[r2SCAN+U+rVV10] RbCuCl3 (C2/c): Néel transition temperature = 30 K, mean-field transition temperature TMF = 43 K, Curie–Weiss temperature = -3.5 K, bandwidth of the spin-wave dispersion = 33 meV, maximum spin wave speed c_max = 11 km/s, slowest spin-wave velocity vsw = 5.0 km/s; vs experiment: RbCuCl3 (C2): Néel temperature 18.9 K (the upper of two very close transitions, from the heat capacity); RbCuCl3 (γ, C2): Curie-Weiss temperature -9 K (in the basal plane)
[r2SCAN+rVV10] CdGeAs2 (101) grown on ZrSiO4 (100): interface separation energy = 0.56 J m-2, shortest nearest-neighbor distance across the interface = 2.35 Å, interface dipole Δ = 0.17 eV